[r2SCAN + spin-orbit coupling] MgWFe4 (F-43m): orbital moment μL of W for spins parallel to the a axis = -0.003 μB, orbital moment μL of Fe for spins parallel to the a axis = 0.057 μB
[r2SCAN] Ir3AgCu4 (Cm, No. 8), -1% biaxial strain in the (001) plane: volume per atom = 13 Å3/atom
[r2SCAN] MgTiCu4Zn2 (P4/mmm, No. 123): mean Bader effective charge QB of Mg = 1.60 e, mean Bader effective charge QB of Ti = 1.37 e, mean Bader effective charge QB of Cu = -0.67 e, mean Bader effective charge QB of Zn = -0.14 e
[DD-RSH-CAM] ordered In0.125Ga0.875N (Cm, No. 8), silicon-on-gallium substitution, site 4b at 0.25 0.25 0.5 (remark: further charges may be stable): charge-state transition level (+1/0) referenced to the VBM = 3.04 eV, charge-state transition level (+1/0) under the CBM = 0.02 eV
[r2SCAN] CaCu (P21/m, No. 11), (001)-oriented surface, Ca termination above Cu: directionally averaged tensile surface stress = 0.9 N/m
[SCAN] rutile GeO2 (P42/mnm, No. 136): G_iso = 147 GPa, isotropic Young's modulus = 367 GPa, isotropic transverse contraction ratio = 0.249, elastic stiffness c11 = 319 GPa, elastic stiffness c12 = 178 GPa, elastic stiffness c13 = 173 GPa; vs expt.: shear modulus = 150 GPa (tetragonal, isotropic average), Young's modulus = 378 GPa (tetragonal), Poisson's ratio = 0.256 (rutile, 293 K, Hill average of single-crystal elastic constants, ultrasonic pulse), C11 = 337.2 GPa (single crystal, ultrasonics), C12 = 188.2 GPa (rutile structure, 298 K), C13 = 187.4 GPa (rutile structure, 298 K)
[r2SCAN] Co6NiPd (Fm-3m, No. 225): calculated density = 9.45 g cm⁻³, formation energy ΔEcp relative to the most competing phases = 60 meV atom⁻¹, E_coh per atom = 4.59 eV/atom, N(EF) = 0.75 per eV per atom
[r2SCAN] Na2Pt3In (R-3m): CIE L* = 81, a* = -1, CIELAB b* = 3, C* (CIELAB color) = 3
[r2SCAN+rVV10 with HSE06 band edges] Ag2CdSiTe2Se2 (C2, No. 5), iron-on-cadmium substitution: number of singly occupied orbitals in the +1 charge state = 5, number of singly occupied orbitals in the 0 charge state = 4
[r2SCAN+rVV10] NaRuOBr4 (C2/m, No. 12): theoretical band gap = 0.0 eV
[r2SCAN+rVV10] CdAlGeAs3 (C2, No. 5): heat of formation = -0.3 eV/atom
[r2SCAN with HSE06 band edges] TiSnO4 (Cm, No. 8), nitrogen-on-oxygen substitution, site 2a at 0.79 0 0.45, in the growth that favours it most: defect formation energy ΔHD,q (q = +3, EF = EV) = 0.00 eV, defect formation energy ΔHD,q (q = +2, EF = EV) = 1.32 eV, defect formation energy ΔHD,q (q = 0, EF = EV) = 2.86 eV, defect formation energy ΔHD,q (q = -1, EF = EV) = 4.64 eV
[r2SCAN] CsK2Br3 (P-3m1, No. 164): lowest Γ-point phonon frequency excluding acoustic modes (imaginary reported as negative) = 46.32 cm^-1, average ε∞ = 2.467, n∞ (orientational average) = 1.571, birefringence (ne − no) = 0.007
[rMS-RPBEl] Au4CuZnGa2 (P4/mmm, No. 123), on the lattice of Rh4CuZnGa2: DOS near EF (about ±0.2 eV) = 0.216 states/eV per atom
[HSE06] Zn dopant on the interfacial In site of the TiN(001)/InP(001) contact, 1.43×10¹⁴ per cm² (remark: a nearly equal site gives another shift; the Fermi level reaches a band edge; a coarse k-mesh; an idealized interface; the same calculation in r2SCAN failed its lab check on Si and Ge): n-SBH shift relative to the undoped interface = 0.74 eV
[HISS] tetragonal YC2 (I4/mmm, No. 139), sulfur-on-carbon substitution, 6.25% S: DOS near EF (about ±0.4 eV) = 0.190 states/eV per atom
[r2SCAN + spin-orbit coupling] AgInTe2 (P-4m2), electrons (remark: The undoped crystal's own electrons and holes change the coefficient by 10 μV/K or more up to 10¹⁸ per cm³ at 600 K and up to 10¹⁹ at 900 K, and the second set's often at heavier doping and lower temperature too. Those values hang on the gap, and on giving electrons and holes the same relaxation time. r2SCAN usually makes a gap too narrow. HSE06 gives these bands a gap of 0.45 eV): (S²σ/τ)_max at T = 300 K = 3.4 ×10¹⁰ W/(m K² s), (S²σ/τ)_max at T = 600 K = 12 ×10¹⁰ W/(m K² s), (S²σ/τ)_max at T = 900 K = 25 ×10¹⁰ W/(m K² s)
[r2SCAN] ScPt3Si2 (C2/m, No. 12): nearest-neighbour Pt–Si distance = 2.30 angstrom, nearest-neighbour Sc–Pt distance = 2.87 angstrom, nearest-neighbour Sc–Si distance = 2.92 angstrom
[r2SCAN] NdS2 (P21/c): rms displacement of Nd along the a axis at 298 K = 0.085 angstrom, rms displacement u_rms of Nd along [010] at T = 298 K = 0.080 angstrom, rms thermal displacement of Nd atoms parallel to c at 298 K = 0.080 angstrom, rms displacement of S along the a axis at 298 K = 0.086 angstrom, rms displacement u_rms of S along [010] at T = 298 K = 0.092 angstrom, rms thermal displacement of S atoms parallel to c at 298 K = 0.087 angstrom
[r2SCAN] HfRhCuIn (F-43m, No. 216): CIE L* = 67, a* = 5, CIELAB b* = -13, C* (CIELAB color) = 14
[r2SCAN] La5Mg3 (P4/mmm): saturation magnetic polarisation Js = 0.083 T, Fermi-level spin polarization = 16 %
[r2SCAN] LaTeO (Cmce): a-axis lattice constant = 14.12 angstrom, unit-cell edge length b = 6.357 angstrom, c-axis lattice parameter = 6.349 angstrom, calculated density = 6.587 g cm⁻³, mean NN distance = 2.553 angstrom, d_min(O–first shell) = 2.434 angstrom
[HSE06] C11H12F3NO2 (P21): theoretical band gap = 5.2 eV
[HSE06 + spin-orbit coupling] tetragonal LaOCl (P4/nmm, No. 129), p-type transport: thermopower at 600 K for a doping level of 1e+18 cm⁻³ = 800 uV/K, thermopower at 600 K for a doping level of 1e+19 cm⁻³ = 601 uV/K, thermopower at 600 K for a doping level of 1e+20 cm⁻³ = 405 uV/K, thermopower at 600 K for a doping level of 1e+21 cm⁻³ = 218 uV/K
[r2SCAN+rVV10] La5PSe4 (I4/mmm, No. 139): theoretical band gap = 0.0 eV
[HSE06] Cd3BeSe4 (P-43m, No. 215), selenium on the cadmium site: charge-state transition level (+2/+1) referenced to the VBM = 0.20 eV, charge-state transition level (+2/+1) under the CBM = 1.92 eV, charge-state transition level (+1/0) referenced to the VBM = 0.56 eV, charge-state transition level (+1/0) under the CBM = 1.56 eV, charge-state transition level (0/−2) referenced to the VBM = 1.79 eV, charge-state transition level (0/−2) under the CBM = 0.33 eV
[r2SCAN] Ba2Y2O5 (C2/m, No. 12): energy spacing of the two uppermost valence bands = 0.37 eV
[HSE06] Rb2KAgO2 (Pnnm, No. 58): theoretical band gap = 3.0 eV
[r2SCAN] LuNbN2 (P63/mmc) (remark: without LO-TO splitting): highest-frequency Γ mode without LO–TO splitting = 673 cm^-1
[r2SCAN] ordered Hf0.5Zr0.5Fe2 (F-43m, No. 216): Hf 5d projected DOS at the Fermi level (states/eV per Hf atom) = 0.52, Zr 4d projected DOS at the Fermi level (states/eV per Zr atom) = 0.47, Fe 3d projected DOS at the Fermi level (states/eV per Fe atom) = 0.40
[BEEF-vdW] AuCu2 (P63/mmc, No. 194), neutral copper vacancy (6-fold site), 36-atom cell: DOS near EF (about ±0.4 eV) = 0.301 states/eV per atom
[r2SCAN with HSE06 band edges] Pt3Rh–a-SiO2 interface (remark: a learned potential made the glass; doubtful): hole Schottky barrier = 4.071 eV